DFT results

According to PBEsol, EuZnGe (space group P63/mmc) has a volume of 21 Å³ per atom.
At the SCAN level, PtTe (space group R-3m, No. 166) shows a volume of 23 Å³ per atom. When PtTe (R-3m) is measured, the volume is 22.65 Å³/atom (diffraction).
At the r2SCAN level, ScCoAs (space group P-62m, No. 189) shows a volume of 15 Å³ per atom.
According to r2SCAN, NbMn2 (space group P63/mmc) has a volume of 15 Å³ per atom.
At the PBEsol level, NiMo2Si2 (space group C2/m, No. 12) shows a volume of 13 Å³ per atom.
At the MACE-MPA-0 (machine-learned potential) level, Mg3Te2S (space group Cc, No. 9) shows a volume of 30 Å³ per atom.
At the r2SCAN level, Fe3GaAl2 (space group Pmmm) shows a volume of 13 Å³ per atom.
At the PET-OMat-S (machine-learned potential) level, ilmenite-type MnGeO3 (space group R-3, No. 148) shows a volume of 11 Å³ per atom. When MnGeO3 (Pbca) is measured, the volume is 12.20 Å³/atom (diffraction).
According to PBEsol, K2OsO2Cl4 (space group I4/mmm, No. 139) has a volume of 23 Å³ per atom. Experiment gives K2OsO2Cl4 (I4/mmm) a volume of 23.76 Å³/atom (diffraction).
At the rVV10+SOC level, MgAuCuGa (space group F-43m, No. 216) shows a volume of 16 Å³ per atom.
According to r2SCAN, Hf2TiNi3PdAs4 (space group Pm, No. 6) has a volume of 16 Å³ per atom.
According to r2SCAN+rVV10, Tl2SnTe5 (space group I4/mcm) has a volume of 33 Å³ per atom.
At the r2SCAN+rVV10 level, C12H12N4S2 (space group P-1) shows a volume of 10 Å³ per atom.
At the PET-OMAD-S (machine-learned potential) level, Cd5ZnSeS3Te2 (space group Cm) (-3% biaxial strain in the (010) plane) shows a volume of 27 Å³ per atom.
At the CHGNet 0.3.0 (machine-learned potential) level, Sc3SbIn2F14 (space group Imm2, No. 44) shows a volume of 16 Å³ per atom.
At the r2SCAN+U level, Mn2VO5 (space group C2/c, No. 15) shows a volume of 12 Å³ per atom.
According to r2SCAN, Ag6ZnSb (space group P-1, No. 2) has a volume of 19 Å³ per atom.
At the r2SCAN+rVV10 level, LiBa2AuBi2 (space group P-6m2, No. 187) shows a volume of 33 Å³ per atom.
According to MACE-MPA-0 (machine-learned potential), Ag2AlBS4 (space group I-4) (-1.5% biaxial strain in the (001) plane) has a volume of 19 Å³ per atom.
According to CHGNet 0.3.0 (machine-learned potential), alpha-PbO2-type SnO2 (space group Pbcn, No. 60) has a volume of 12 Å³ per atom. As measured, SnO2 (P42/mnm) has a volume of 11.92 Å³/atom (diffraction).
According to r2SCAN+rVV10, a disordered solid solution of InP0.967N0.033 (space group P6_3mc, No. 186) has a volume of 25 Å³ per atom.
According to r2SCAN, ordered Mg0.125Zn0.875O (space group Cm, No. 8) (+1.6% isotropic strain within the (100) plane) has a volume of 12 Å³ per atom.
According to r2SCAN, V3Zn2 (space group I4/mmm) has a volume of 14 Å³ per atom.
At the Stillinger-Weber (force field) level, HgZn4SSe4 (space group R3m, No. 160) (-1% isotropic strain within the (10-10) plane) shows a volume of 23 Å³ per atom.